First-principles data

With GW (G₀W₀@r2SCAN), we obtain for ordered AlSb0.25As0.75 (P-43m) a calculated smallest direct gap of 1.70 eV, a quasiparticle weight at the valence band maximum of 0.78, a quasiparticle residue at the bottom of the conduction band of 0.79, a calculated band gap in the presence of spin-orbit coupling of 1.57 eV and a calculated minimum vertical band gap in the presence of SOC of 1.57 eV.

With HSE06, we obtain for ordered ScI1.5Br0.5 (C2/m) a calculated smallest direct gap of 0.58 eV and a calculated band gap in the presence of spin-orbit coupling of 0.36 eV.

With HSE06, we obtain for KNd(SO4)2 (C2/m) (remark: 4f levels left out) a calculated smallest direct gap of 7.42 eV.

With HSE06, we obtain for C15H12S4 (P21212) a calculated smallest direct gap of 2.69 eV and a calculated band gap in the presence of spin-orbit coupling of 2.57 eV.

Calculations on Cs4HI2Br (P2/m) with HSE06 yield a calculated smallest direct gap of 4.30 eV, a calculated band gap in the presence of spin-orbit coupling of 4.17 eV and a calculated minimum vertical band gap in the presence of SOC of 4.29 eV.

Calculations on ClNa2O2 (C2/m) with HSE06 yield a calculated smallest direct gap of 2.50 eV.

Calculations on Cd4Te3Se (R3m) with GW (G₀W₀@r2SCAN) yield a calculated smallest direct gap of 1.39 eV, a quasiparticle weight at the valence band maximum of 0.77, a quasiparticle residue at the bottom of the conduction band of 0.80, a calculated band gap in the presence of spin-orbit coupling of 1.13 eV and a calculated minimum vertical band gap in the presence of SOC of 1.13 eV.

With HSE06, we obtain for FeNi2O6Sb (R3) a calculated smallest direct gap of 3.35 eV and a calculated band gap in the presence of spin-orbit coupling of 3.31 eV.

With HSE06, we obtain for NaO2Ta (P6_3/mmc) a calculated smallest direct gap of 2.40 eV.

Calculations on IrO12Y6 (R-3) with HSE06 yield a calculated smallest direct gap of 2.22 eV.

With HSE06 with spin-orbit coupling, we obtain for AgTe (Pnma) (at the r2SCAN geometry) a calculated smallest direct gap of 0.73 eV. In experiments on it, the band gap is 0.73 eV (orthorhombic).

With r2SCAN+rVV10, we obtain for ordered Mg0.5Zn0.5Te (Pmc2_1) a calculated smallest direct gap of 2.17 eV and a calculated band gap in the presence of spin-orbit coupling of 1.92 eV.

Calculations on BaYCuCoO5 (P4/nmm) with HSE06 yield a calculated smallest direct gap of 2.77 eV.

With r²SCAN, we obtain for CuCmS2 (P2_1/c) a calculated smallest direct gap of 1.52 eV.

Calculations on monoclinic CaO6Sr2W (at the r2SCAN geometry) with HSE06 yield a calculated smallest direct gap of 4.70 eV. When it is measured, the band gap is 3.6 eV (powder, diffuse reflectance).

With HSE06, we obtain for LiAlTiO4 (Imma) a calculated smallest direct gap of 4.34 eV.

With HSE06, we obtain for Tl2CrO4 (Pnma) a calculated smallest direct gap of 3.54 eV, a calculated band gap in the presence of spin-orbit coupling of 3.25 eV and a calculated minimum vertical band gap in the presence of SOC of 3.50 eV.

Calculations on Hg3ZnS4 (I-42m) with HSE06 yield a calculated smallest direct gap of 0.98 eV.

Calculations on CdCu2S2SiTe2 (C2) with r²SCAN yield a calculated smallest direct gap of 0.98 eV.

Calculations on BiCsGeO4 (P2_1/m) with HSE06 yield a calculated smallest direct gap of 4.75 eV, a calculated band gap in the presence of spin-orbit coupling of 4.30 eV and a calculated minimum vertical band gap in the presence of SOC of 4.34 eV.

Calculations on C12H17ClO3 (P-1) with r2SCAN+rVV10 yield a calculated smallest direct gap of 3.94 eV.

Calculations on IrSiS (P21/c) with HSE06 yield a calculated smallest direct gap of 1.97 eV and a calculated band gap in the presence of spin-orbit coupling of 1.78 eV.

Calculations on O5Se2Ti2Y2 (I4/mmm) with HSE06 yield a calculated smallest direct gap of 1.29 eV, a calculated band gap in the presence of spin-orbit coupling of 1.14 eV and a calculated minimum vertical band gap in the presence of SOC of 1.14 eV.

With HSE06, we obtain for BaSe4SiSn (P2_1/m) a calculated smallest direct gap of 2.69 eV, a calculated band gap in the presence of spin-orbit coupling of 2.45 eV and a calculated minimum vertical band gap in the presence of SOC of 2.63 eV.

Calculations on BeHgTe2 (I-42d) with HSE06+D3 yield a calculated smallest direct gap of 1.91 eV, a calculated band gap in the presence of spin-orbit coupling of 1.61 eV, a D_calc of 7.29 g/cm^3 and an energy above the lowest-energy combination of other phases of 11 meV/atom.

Calculations on TlAu2GaS4 (I-4) with HSE06+D3 yield a calculated smallest direct gap of 0.19 eV, a D_calc of 7.42 g/cm^3 and an energy above the lowest-energy combination of other phases of 154 meV/atom.

With r²SCAN, we obtain for B3H4Na3O8 (Cc) a calculated smallest direct gap of 5.51 eV.

Calculations on ordered Mg0.5Zn0.5S (Pca2_1) with r2SCANh yield a calculated smallest direct gap of 4.08 eV, a D_calc of 3.03 g/cm^3 and an energy above the lowest-energy combination of other phases of 25 meV/atom.

Calculations on NaCaB5O6(OH)6·5H2O (P-1) with PBE0 yield a calculated smallest direct gap of 7.74 eV.

Calculations on Ni4O8Sr (R-3m) with GW (G₀W₀@HSE06) yield a calculated smallest direct gap of 2.17 eV, a calculated band gap in the presence of spin-orbit coupling of 2.17 eV, a quasiparticle weight at the valence band maximum of 0.71 and a quasiparticle residue at the bottom of the conduction band of 0.71.

With HSE06+D3, we obtain for CdGa2P4Sn (I-42m) a calculated smallest direct gap of 1.86 eV, a calculated band gap in the presence of spin-orbit coupling of 1.83 eV, a D_calc of 4.67 g/cm^3 and an energy above the lowest-energy combination of other phases of 27 meV/atom.

Calculations on CuBeGaSe3 (Cm) with HSE06 yield a calculated smallest direct gap of 1.79 eV.